Calculated properties

With PBE, we obtain for Ni$_{2}$MnIn (space group Fm$\bar{3}$m) a max. atomic moment of 3.54 μ_B, a saturation magnetic polarisation J$_{s}$ of 0.89 T, a magnitude of the spin polarisation P at the Fermi energy of 33 % and an energy of the lowest non-ferromagnetic order relative to the ferromagnetic state of 52 meV per magnetic atom. In experiments on it, the ordered moment is 3.7 μB (for Mn, 15 K, XMCD) and the saturation moment per atom is 1.028 μB (5 K, SQUID magnetometry). With LAK, we obtain for Ta3AlC2 (space group P63/mmc) (-1% uniaxial strain along [0001]) a density of electronic states g(E) within roughly 0.4 eV on either side of the Fermi level of 0.165 states/eV per atom. With r²SCAN, of the electrons alone, at long wavelengths, we obtain for inverse spinel Mg2SnO4 (space group Imma) a refractive index (RI) of 1.801 and a Δn of 0.095. Calculations on beta-cristobalite SiO$_{2}$ (space group I$\bar{4}$2d) with PBEsol yield a computed E$_{g}$^dir of 5.835 eV. In the lab, SiO2 (P42/mnm) shows an optical gap of 8.75 eV (single crystal, 290 K, optical absorption threshold).